Simulation summary

Calculations on BiTeSe₃ in P2₁/m with HSE06 + SOC yield an intrinsic Seebeck coefficient at 300 K of -1 uV/K, an intrinsic Seebeck coefficient at 600 K of -1 uV/K and an intrinsic Seebeck coefficient at 900 K of -3 uV/K.
With r2SCAN with HSE06 band edges, we obtain for indium phosphide (110) contacted by ytterbium (remark: this method failed a lab check: a barrier's change between two contacts on one III–V crystal; this method failed a lab check: a barrier's change between two nitrides or other such compounds on Si or Ge) a Schottky barrier Φn of 0.0508 eV and a Schottky barrier Φp of 1.29 eV.
Calculations on CuIrLa₂As₂O₂ in P4̄m2 with r²SCAN (remark: metallic, and in good metals electrons carry most of the heat) yield a Pugh's ratio B/G of 2.55, a vl of 4.21 km s⁻¹, a vt of 2.13 km s⁻¹, an average sound speed v_avg of 2.39 km s⁻¹, a Debye temp. of 270 K and an amorphous limit of the lattice thermal conductivity of 0.68 W/m·K.
Calculations on KCuZrTe3 in Cmcm with r2SCAN+rVV10 yield an enthalpy of formation of -0.95 eV atom⁻¹.
With r2SCAN + SOC, we obtain for CsTl(HF2)2 in I422 a spin-splitting energy ΔE (VB) of 0.00 meV, a conduction-electron spin splitting of 130 meV and a conduction-band spin-splitting coefficient α of 0.67 eV Å.
Calculations on AlLa₅Si₂ in I4/mcm with r²SCAN yield a zz component of the Si electric-field-gradient tensor in its principal axis system of 2.68 ×10²¹ V/m².
Calculations on C₁₂H₈BrF₃N₂O₃ in P1̄ with HSE06 yield a calculated minimum vertical gap between the valence and conduction bands of 3.06 eV and a calculated energy gap including spin-orbit interaction of 3.03 eV.
Calculations on In₃CeCl₆ in P2₁/c with r2SCAN+U yield an average Ce Bader charge of 2.09 e, an average In Bader charge of 0.81 e and an average Cl Bader charge of -0.75 e.
With r²SCAN, we obtain for PtNbHf₂ in P4/mmm (remark: metallic, and in good metals electrons carry most of the heat) a Pugh's ratio B/G of 3.20, a vl of 4.03 km s⁻¹, a vt of 1.89 km s⁻¹, an average sound speed v_avg of 2.13 km s⁻¹, a Debye temp. of 239 K and an amorphous limit of the lattice thermal conductivity of 0.62 W/m·K.
Calculations on C₄H₇NO₆P₂S₂ in P1̄ with r2SCAN+rVV10 yield a mean atomic volume of 10.5 Å^3/atom. When it is measured, the volume is 10.68 Å³/atom (193 K, diffraction).
Calculations on CB electrons in TiHf₂S₆ in C2/m with HSE06 + SOC yield a thermopower S with 1e+18 carriers/cm³ at 600 K of -709 uV/K, a thermopower S with 1e+19 carriers/cm³ at 600 K of -511 uV/K, a thermopower S with 1e+20 carriers/cm³ at 600 K of -315 uV/K and a thermopower S with 1e+21 carriers/cm³ at 600 K of -130 uV/K.
With r2SCAN+rVV10, we obtain for P-62m TaN(10-11) on R-3m HgIn(01-12) an interface separation energy of 1.71 J/m², a minimum atom–atom distance between film and substrate of 2.28 Å and a contact potential difference V_CPD of -0.01 eV.